Calculated properties

Sc4CoRu2In (R-3m) by r²SCAN => normalized volume derivative of the magnetic moment, (V/M)(dM/dV) 2.06, bulk modulus of elasticity 115 GPa
C13H13FN2O3 (P-1) by r2SCAN+rVV10 => minimum hydrogen–nitrogen bond distance d_min 1.02 Å, minimum carbon–hydrogen bond distance d_min 1.08 Å, minimum carbon–nitrogen bond distance d_min 1.16 Å, minimum carbon–oxygen bond distance d_min 1.23 Å, minimum carbon–fluorine bond distance d_min 1.35 Å, shortest C–C bond length 1.38 Å
1T-ZrS2 (P-3m1) by r2SCAN with spin–orbit coupling (remark: The undoped crystal's own electrons and holes change the coefficient by 10 μV/K or more up to 10¹⁸ per cm³ at 900 K, and the second set's often at heavier doping and lower temperature too. Those values hang on the gap, and on giving electrons and holes the same relaxation time. r2SCAN usually makes a gap too narrow. HSE06 gives these bands a gap of 1.66 eV) => Seebeck coefficient at zero doping and 600 K with 1/τ(E) ∝ DOS(E) 215 μV/K, Seebeck coefficient at zero doping and 900 K with 1/τ(E) ∝ DOS(E) 210 μV/K
Nb4PdAg (Cmmm), using the Zr4PdAg cell parameters by PBEsol => minimum optical phonon frequency ω_min at the Γ point (imaginary modes negative) -160.3 cm-1
defect chalcopyrite CdGa2Te4, electron carriers by HSE06 with spin–orbit coupling => peak thermoelectric power factor per relaxation time at 300 K for a thermopower magnitude of 100 μV/K or more 9.1 ×10¹⁰ W/(m K² s), peak thermoelectric power factor per relaxation time at 600 K for a thermopower magnitude of 100 μV/K or more 38 ×10¹⁰ W/(m K² s)
GeO2 (10-11) (P3121) on a BaTiF6 (01-12) (R-3m) substrate by r2SCAN+rVV10 with HSE06 band edges => valence-band edge of the film above that of the substrate 1.64 eV, conduction-band edge of the film above that of the substrate 0.43 eV
A15 V3Au by HSE06 => atomic volume 14.0 Å3/atom [experimental value: V3Au (Pm-3m): volume = 15.57 Å³/atom (diffraction)]
LaMgZr2 (P4mm) by r²SCAN => absorptive part of the interband relative permittivity at 0.5 eV 88, absorptive part of the interband relative permittivity at 0.75 eV 62, absorptive part of the interband relative permittivity at 1 eV 48, absorptive part of the interband relative permittivity at 1.25 eV 40, absorptive part of the interband relative permittivity at 1.5 eV 35, absorptive part of the interband relative permittivity at 2 eV 23
ordered Ge0.4375Si0.5625 (P1), (1-20)-oriented surface, top layer Ge3Si5, then Ge4Si4, from the bulk band edges by r²SCAN => surface electron affinity 4.30 eV
Sr2PtCu3Sn4 (P-4m2) by r²SCAN => mean Bader basin volume V_Bader of Sr 19.4 Å3, mean Bader basin volume V_Bader of Pt 26.5 Å3, mean Bader basin volume V_Bader of Cu 18.4 Å3, mean Bader basin volume V_Bader of Sn 26.0 Å3
Sr2SnGeTe5 (Cmc21) by r2SCAN+rVV10 => N(E_F) including spin-orbit coupling 0.11 per eV per atom
BaPtSn2 (R-3m) by r²SCAN => optical dielectric constant (real part, 633 nm) 0.74, ε_2 at 633 nm 9.3